Computed values

an estimate of Ce³⁺'s light (r²SCAN+U ΔSCF and a learned potential's force constants) predicts that orthorhombic Y3GaO6 (No. 36) has an estimated Stokes shift for trivalent cerium of 0.45 eV and a predicted full width at half maximum of each of the two Ce³⁺ emission sub-bands at room temperature of 282 meV.
an estimate of Ce³⁺'s light (PBEsol ΔSCF and a learned potential's force constants) predicts that tetragonal NaY2Al3Hf2O12 (No. 142) has an estimated Stokes shift for trivalent cerium of 0.19 eV and a predicted full width at half maximum of each of the two Ce³⁺ emission sub-bands at room temperature of 185 meV.
an estimate of Ce³⁺'s light (PBEsol ΔSCF and a learned potential's force constants) predicts that tetragonal LiBaMgAlGeN4 (No. 82) has an estimated Stokes shift for trivalent cerium of 0.16 eV and a predicted full width at half maximum of each of the two Ce³⁺ emission sub-bands at room temperature of 167 meV.